With r2SCAN, we obtain for the (001) facet of BaMoO₄ (C2/m) (terminated by BaO₂ (out of BaO₃) over 2 O, from the bulk band edges) a surface ionization energy of 6.6 eV.

Calculations on the (010) facet of MgZn₃O₄ (Pmn2₁) with r2SCAN yield a surface ionization energy of 6.2 eV.

With r2SCAN, we obtain for the (01-1) surface of Li2BiS3 (P-1) a surface ionization energy of 5.4 eV.

With HSE06, we obtain for the (010) surface of PbZrO3 (Cm) (ending in O over O and 2 Zr, from the bulk band edges) a surface ionization energy of 6.0 eV.

With r2SCAN+rVV10, we obtain for the (001) facet of SiTe₄ (P4̄) a surface ionization energy of 5.0 eV.

With HSEsol, we obtain for the (001) facet of MoInO₄ (P2₁/c) (slab thickness = 3.6 Å) a surface ionization energy of 6.2 eV.

With HSE06, we obtain for the (111) surface of RuSe2 (Pa-3) (ending in 3 Se over Se, from the bulk band edges) a surface ionization energy of 6.5 eV.

Calculations on a 2D form of MoSeTe with HSEsol yield an ionization potential of 5.5 eV.

With r2SCAN+U, we obtain for the (111) facet of Ba₂MnTeO₆ (Fm3̄m) (terminated by a half-occupied layer of Mn over BaO₃, from the bulk band edges) a surface ionization energy of 3.4 eV.

With HSE06, we obtain for the (021) facet of CsAgBr₂ (Cmcm) (terminated by Cs over Br, from the bulk band edges) a surface ionization energy of 5.9 eV.

With r2SCAN, we obtain for the (100) facet of SrAgTeF (P4/nmm) (terminated by SrAgTeF over SrAgTeF, from the bulk band edges) a surface ionization energy of 4.1 eV.

Calculations on the (100) facet of K₂ThAu₂Te₄ (C2/m) (slab thickness = 8.1 Å) with PBEsol yield a surface ionization energy of 4.4 eV.

Experimentally, CaSnO3 (Pnma) has a surface ionisation energy of 8.207 eV (film, 17 nm, in situ UPS). With LDA, we obtain for the (100) facet of perovskite CaSnO₃ (slab thickness = 8.5 Å) a surface ionization energy of 6.6 eV.

Calculations on the (001) facet of ordered inverse spinel MgIn₂O₄ (P4₁22) (terminated by a half-occupied layer of In over O, MgInO₃, In, MgInO₃, O, In and MgInO₄, from the bulk band edges) with r2SCAN yield a surface ionization energy of 6.4 eV.

With PBEsol, we obtain for the (112̄0) facet of In₄P₃As (P3m1) (slab thickness = 6.3 Å) a surface ionization energy of 5.4 eV.

With r2SCAN+U, we obtain for the (101̄2) facet of PrCrTeO₆ (P3̄1c) (remark: 4f levels left out) a surface ionization energy of 5.1 eV.

With r2SCAN+rVV10, we obtain for the (001) facet of Mg₄Te₃Se (P4̄m2) (terminated by a half-occupied layer of Mg over Te, Mg, Te, Mg and Te, from the bulk band edges) a surface ionization energy of 7.3 eV.

With r2SCAN, we obtain for the (110) facet of AuGeP (C2) (terminated by P over Au, from the bulk band edges) a surface ionization energy of 5.3 eV.

Calculations on the (111̄) facet of Ca₅Si₂N₆ (C2/m) (terminated by Ca (out of CaN) over N (out of CaN) and Si, from the bulk band edges) with HSE06 yield a surface ionization energy of 3.3 eV.

Calculations on the (100) facet of KNbSi₂O₇ (P4bm) with r2SCAN yield a surface ionization energy of 4.9 eV.

With r2SCAN, we obtain for the (001) facet of ZnSn₂O₅ (Cmcm) (terminated by O over SnO, from the bulk band edges) a surface ionization energy of 6.7 eV.

Calculations on the (010) surface of MnB4O7 (Cmcm) (ending in O over 2 B, Mn, 4 O and 2 O, from the bulk band edges) with HSE06 yield a surface ionization energy of 6.9 eV.

Calculations on the (0001) facet of LiBiF₆ (R3̄) (terminated by a half-occupied layer of Li over 3 F, from the bulk band edges) with r2SCAN yield a surface ionization energy of 9.8 eV.

Calculations on the (010) surface of Sr2PdO4 (Pbam) (14.6 Å film) with HSE06 yield a surface ionization energy of 4.8 eV.